Q: What does r2SCAN give for Sr$_{7}$GeN$_{6}$ (Pbcn, No. 60)?
A: The volume per atom is 19 Å3/atom.
Experiment gives Sr7GeN6 (Pbcn) a volume of 18.76 Å³/atom (293 K, diffraction).

Task: estimate the r2SCAN result for La2Zn6In (P-3m1).
Answer: free-carrier plasma energy without interband screening 4.16 eV, minimum unscreened plasma energy over polarizations 3.95 eV, lowest plasmon energy 12.32 eV, plasmonic quality factor −ε$_{1}$/ε$_{2}$ at 633 nm 0.39, solar absorptance of an opaque sample 34 % and visible light transmittance of a 10 nm film 22 %

Task: estimate the r2SCAN+U result for helvine (Be$_{3}$Mn$_{4}$Si$_{3}$O$_{12}$S).
Answer: maximum phonon frequency 1023 cm-1, arithmetic mean of the phonon frequencies 480 cm-1, equivalent Debye temperature for the first phonon frequency moment 920 K, width of the largest phonon bandgap 84 cm-1, phonon zero-point energy E$_{ZP}$ 89.2 meV/atom and isochoric specific heat capacity (298 K) 0.673 J g⁻¹ K⁻¹

Task: estimate the PET-OMat-S (machine-learned potential) result for MnWCr$_{4}$ (Pmma, No. 51).
Answer: shear modulus (VRH average) 82.39 GPa, Young's modulus E in the Hill approximation 217.4 GPa, VRH Poisson's ratio 0.320, speed of sound (longitudinal, polycrystalline) 5.650 km s⁻¹, transverse sound velocity v$_{t}$ of the polycrystalline aggregate 2.909 km s⁻¹ and Debye temperature Θ$_{D}$ from the average sound velocity 415.7 K

Task: estimate the rVV10 result for S$_\text{I}$ in Bi$_{2}$Se$_{2}$ClI (P3m1, No. 156) (substituted fraction x = 1/4).
Answer: total magnetization of the cell 0.999 μB and maximum spin magnetic moment on a single atom 0.288 μB

Task: estimate the HSE06 + spin-orbit coupling result for electrons in Sr3In2O6 (I4/mmm).
Answer: maximum power factor divided by relaxation time at 300 K 2.7 ×10¹⁰ W/(m K² s), maximum power factor divided by relaxation time at 600 K 7.8 ×10¹⁰ W/(m K² s) and maximum power factor divided by relaxation time at 900 K 13 ×10¹⁰ W/(m K² s)

Task: estimate the r2SCAN+rVV10 with HSE06 band edges result for Pbcm PbO(100) on Fm-3m Li2O(111).
Answer: valence band offset of PbO with respect to Li$_{2}$O -0.145 eV and conduction band offset of PbO with respect to Li$_{2}$O -3.91 eV

Task: estimate the r2SCAN+U+rVV10 result for Al$_{2}$TiCl$_{8}$ (C2/c, No. 15).
Answer: E$_{hull}$ 21 meV/atom and D$_{calc}$ 2.27 g/cm^3

Q: What does r2SCAN give for Sr$_{3}$Ag$_{2}$Sn$_{4}$ (C2/m, No. 12)?
A: The C$_{abs}$/V of a small sphere in water (400–700 nm) is 16 μm²/μm³ and the C$_{abs}$/V of a small sphere in water (700–1350 nm) is 6.9 μm²/μm³.

Task: estimate the r2SCAN result for Nb$_{6}$VAu (Cmmm, No. 65).
Answer: elastic shear modulus 48.0 GPa, modulus of elasticity 132 GPa, lateral contraction ratio ν 0.38, D$_{calc}$ 9.67 g/cm^3, bulk modulus under hydrostatic loading 177 GPa and universal anisotropic index 0.39

Q: What does r2SCAN+rVV10 give for CuInZrTeSe2 (Cmcm)?
A: The average Bader volume per Cu atom is 13.9 Å³, the average Bader volume per In atom is 26.7 Å³, the average Bader volume per Zr atom is 14.0 Å³, the average Bader volume per Te atom is 33.3 Å³ and the average Bader volume per Se atom is 30.8 Å³.

Task: estimate the r2SCAN+rVV10 result for Cu(100) covered by Pd$_{4}$S(001).
Answer: ideal work of separation 3.60 J/m², minimum atom–atom distance between film and substrate 2.45 angstrom and work function of Pd$_{4}$S minus that of Cu 0.14 eV

Task: estimate the r2SCAN result for Ir$_{2}$Zn$_{6}$Ga (C2/m, No. 12).
Answer: interband contribution to ε$_{2}$ at 0.5 eV 48, interband contribution to ε$_{2}$ at 0.75 eV 44, interband contribution to ε$_{2}$ at 1 eV 30, interband contribution to ε$_{2}$ at 1.25 eV 18, interband contribution to ε$_{2}$ at 1.5 eV 13 and interband contribution to ε$_{2}$ at 2 eV 16

Task: estimate the r2SCAN result for Zr$_{2}$Ti$_{2}$C$_{3}$ (C2/m, No. 12).
Answer: intraband plasma frequency 3.42 eV, √⟨v_F²⟩ 3.99 ×10⁵ m/s, ρλ 17.3 ×10⁻¹⁶ Ω m², minimum plasma energy ħω_p 2.16 eV, plasma frequency along the direction where it is highest 4.37 eV and product of bulk resistivity and mean free path (ρ$_{0λ}$) along the optimal axis 11.2 ×10⁻¹⁶ Ω m²

Task: estimate the r2SCAN result for Mg$_{6}$RhIn (R$\bar{3}$m, No. 166).
Answer: interband contribution to ε$_{2}$ at 3 eV 12 and interband contribution to ε$_{2}$ at 5 eV 3.3

Task: estimate the r2SCAN result for Cs$_{2}$MgH$_{4}$ (I4/mmm, No. 139).
Answer: m$_{e}$* in the ab plane 0.47 m₀ and electron m* (∥ c) 0.45 m₀

Q: What does r2SCAN give for TiFeAs (P$\bar{6}$2m, No. 189)?
A: The average Bader volume per Ti atom is 10.1 Å³, the average Bader volume per Fe atom is 12.7 Å³ and the average Bader volume per As atom is 18.9 Å³.

Q: What does r2SCAN+U give for HfVO$_{3}$ (Pnma, No. 62)?
A: The D$_{calc}$ is 8.28 g/cm^3 and the energy relative to competing phases is 115 meV/atom.

Task: estimate the r2SCAN result for SnNb$_{2}$O$_{6}$ (tin niobate) (C2/c, No. 15) (uniaxial [100] strain of -3.6%).
Answer: volume per atom 13 Å3/atom
Measurements on unstrained SnNb2O6 (C2/c) find a volume of 12.87 Å³/atom (diffraction).

Task: estimate the r2SCAN result for Ga$_{2}$Se$_{2}$Te (I4$_{1}$md, No. 109).
Answer: theoretical E$_{g}$ (direct) 2.199 eV

Q: What does r2SCAN give for TaNb2Ru5 (Pbam)?
A: The mean Bader charge on tantalum atoms is 1.32 e, the mean Bader charge on niobium atoms is 1.33 e and the mean Bader charge on ruthenium atoms is -0.80 e.

Q: What does r2SCAN give for Pa3Pu2O9 (I-4m2)?
A: The saturation magnetic polarisation J$_{s}$ is 0.75 T and the P(E$_{F}$) is 96 %.

Q: What does r2SCAN give for LaNiAg (Cmcm, No. 63)?
A: The 11 component of the elastic stiffness tensor in Voigt notation is 86.3 GPa, the 12 component of the elastic stiffness tensor in Voigt notation is 50.2 GPa, the 13 component of the elastic stiffness tensor in Voigt notation is 53.5 GPa, the 22 component of the elastic stiffness tensor in Voigt notation is 125 GPa, the 23 component of the elastic stiffness tensor in Voigt notation is 57.8 GPa and the 33 component of the elastic stiffness tensor in Voigt notation is 89.5 GPa.

Q: What does r2SCAN give for NaPrP$_{2}$S$_{6}$ (P2$_{1}$/c, No. 14)?
A: The mean Bader charge on sodium atoms is 0.89 e, the mean Bader charge on praseodymium atoms is 2.01 e, the mean Bader charge on phosphorus atoms is 1.39 e and the mean Bader charge on sulfur atoms is -0.95 e.